r2SCAN+rVV10 gives monoclinic Tl<sub>3</sub>LaY<sub>2</sub>Se<sub>6</sub> [C2/m, No. 12] an electrons per atom (filled shells, Y 4d) of 1.7, an electrons per atom (filled shells, Se 4p) of 4.6 and a band centre from the valence band top (filled shells, Se 4p) of -2.49 eV.
r2SCAN+U gives Na4NpO2(CO3)3 [Cc] a sizes of spin moments (with spin-orbit coupling, Np) of 0.81 μB and a net spin moment (with spin-orbit coupling) of 0.95 μB per formula unit.
r2SCAN predicts that triclinic ZnGa<sub>2</sub>SeS<sub>3</sub> [P1, No. 1] (absolute temperature 300 K) has a cubic forces at classical thermal displacements percent of harmonic of 18, a four phonon percent of heat carrying phonons scattering of 7 and a tunnelling percent of conductivity of 1.
r2SCAN with HSE06 band edges gives interstitial Dy in RbDyO2 [R-3m] (remark: further charges may be stable) an emission width at 300 K (hole capture at charge +1) of 0.46 eV.
SevenNet-0 (machine-learned potential) predicts that orthorhombic BaSrFe<sub>2</sub>Rh<sub>2</sub>P<sub>4</sub> [C222, No. 21] has a highest zone-centre vibration of the computed cell of 356.9 cm⁻¹ and an energy of mixing from BaFeRhP2 and SrFeRhP2 in the I-4m2 structure of 5.428 meV/atom.
r2SCAN+rVV10 predicts that C11H8N2 [Fdd2] has an electrons per atom (filled shells, C 2p) of 2.8, a band centre from the valence band top (filled shells, C 2p) of -4.91 eV, an electrons per atom (filled shells, H 1s) of 0.7, a band centre from the valence band top (filled shells, H 1s) of -6.25 eV, an electrons per atom (filled shells, N 2p) of 3.3 and a band centre from the valence band top (filled shells, N 2p) of -4.38 eV.
HSE06 gives a complex of a substitutional tin atom and a substitutional gallium atom (SnSi–GaSi) in diamond cubic silicon (remark: at or just beyond a band edge in HSE06) a transition level below conduction band (+1/0) of 1.11 eV.
r2SCAN predicts that a (001) slab of NdRh₂Ge₂ [I4/mmm, tetragonal] (outermost layer a half layer of Nd, subsurface Ge) has an outer atoms move out from slab middle (Nd) of -0.47 Å.
r2SCAN predicts that orthorhombic CuBe<sub>2</sub>B [Pnma, No. 62] has a volume of 8.3 Å³ per atom.
r2SCAN gives rhombohedral lanthanum borate (LaBO<sub>3</sub>) [R3m, No. 160] an energy above hull of 81 meV/atom, a cohesive energy of 6.99 eV/atom and a density of 5.37 g/cm³. Measurements on LaBO3 (high-temperature monoclinic, P21/m) find a density of 5.06 g/cm³ (directly measured density).
r2SCAN predicts that rhombohedral Sc<sub>2</sub>Zn<sub>16</sub>Sn [R3m, No. 160] has an electrons per atom (filled shells, Sc 3d) of 2.4, a band centre from the Fermi level (filled shells, Sc 3d) of -1.83 eV, an electrons per atom (filled shells, Zn 3d) of 10, a band centre from the Fermi level (filled shells, Zn 3d) of -8.06 eV, an electrons per atom (filled shells, Sn 5s) of 1.7 and a band centre from the Fermi level (filled shells, Sn 5s) of -8.05 eV.
r2SCAN predicts that K₂Li₂US₄ [C2/m, monoclinic] has an energy above hull of 5 meV/atom, a cohesive energy of 4.14 eV/atom, a density of 3.60 g/cm³ and a formation energy with spin-orbit coupling of -1.678 eV/atom.
r2SCAN gives triclinic GaRuNbO<sub>6</sub> [P-1, No. 2] an energy of formation of -2.09 eV per atom.
r2SCAN predicts that CsBa2Nb3O10 [P4/mmm] has an electrons per atom (filled shells, O 2p) of 5.0 and a band centre from the valence band top (filled shells, O 2p) of -2.07 eV.
r2SCAN+rVV10 predicts that a chalcopyrite AgGaTe<sub>2</sub>(101)/cubic LiBr(100) stack has a work of separation of 0.173 J/m², a shortest distance across of 3.09 Å and an interface dipole of 0.341 eV.
r2SCAN predicts that monoclinic Ca<sub>3</sub>Au [P2<sub>1</sub>/m, No. 11] has a volume of 33.8 Å³ per atom. When Ca3Au (Pnma) is measured, the volume is 33.03 Å³/atom (diffraction).
r2SCAN shifted to the HSE06 gap predicts that triclinic K<sub>2</sub>H<sub>7</sub>P<sub>3</sub>O<sub>9</sub> [P-1, No. 2] has a refractive index at long wavelengths of 1.51, an electronic permittivity of 2.27, a refractive index at 589 nm of 1.52, a birefringence at long wavelengths of 0.040, a birefringence at 589 nm of 0.041 and a Abbe number of 73.
r2SCAN gives orthorhombic CaZr<sub>3</sub>O [Cmcm, No. 63] an energy of formation of -0.96 eV per atom.
GFN1-xTB (tight binding) predicts that the indium gallium aluminum phosphide InGaAl₃P₅ [R3m] (remark: without LO-TO splitting) has a top optical phonon of 406 cm⁻¹.
MACE-MPA-0+D3(BJ) (machine-learned potential) predicts that monoclinic CsRb<sub>3</sub>AuICl<sub>2</sub> [Pm, No. 6] has a shear modulus (Hill average) of 6.12 GPa, a Young's modulus (Hill average) of 16.09 GPa, a Poisson's ratio (Hill average) of 0.314, a longitudinal speed of sound in a polycrystal of 2.389 km/s, a transverse speed of sound in a polycrystal of 1.243 km/s and an elastic Debye temperature of 120.0 K.
PBEsol gives orthorhombic PtCuPS<sub>2</sub> [Cmc2<sub>1</sub>, No. 36] a lowest optical phonon at the zone centre (negative if imaginary) of 88.32 cm⁻¹.
r2SCAN gives rhombohedral Sc<sub>3</sub>Zn<sub>8</sub>Al [R3m, No. 160] a field gradient Vzz (Al) of -0.54 ×10²¹ V/m², a field gradient's asymmetry (Al) of 0.00, a quadrupole coupling size (Al) of 1.90 MHz and a highest NQR line (Al) of 0.571 MHz.
r2SCAN gives tetragonal LaNiSi<sub>3</sub> [I4mm, No. 107] a plasma frequency of 4.56 eV, a rms Fermi velocity of 8.10 ×10⁵ m/s, a resistivity times mean free path of 20.1 ×10⁻¹⁶ Ω m², a lowest plasma frequency of 2.47 eV, a highest plasma frequency of 5.31 eV and a resistivity times mean free path along best axis of 15.4 ×10⁻¹⁶ Ω m².
r2SCAN gives Sc4AsSe2S [P2/m] a reflectance (450 nm) of 23 %, a reflectance (550 nm) of 18 %, a reflectance (633 nm) of 27 % and a reflectance (650 nm) of 30 %.